Compound, Space group, Theory, K_0 [GPa], experiment
Sr5Ge2Sb, I4/mcm, DFT-r2SCAN, 35, -
As2Te3, "I213, no. 199", DFT-r2SCAN, 1, "As2Te3 (C2/m): bulk modulus = 24 GPa (powder, high-pressure X-ray diffraction)"
CrFeAs, "F-43m, no. 216", DFT-r2SCAN, 75, -
Ta5Nb4Mo, P4/mmm, DFT-r2SCAN, 197, -
La2ScSn2, "P4/mbm, no. 127", DFT-r2SCAN, 61, -
TaRh2Cu, "Fm-3m, no. 225", DFT-r2SCAN, 249, -
Nb2VB6, "P6/mmm, no. 191", DFT-r2SCAN, 295, -
SrCaMgGa, F-43m, HSEsol, 30, -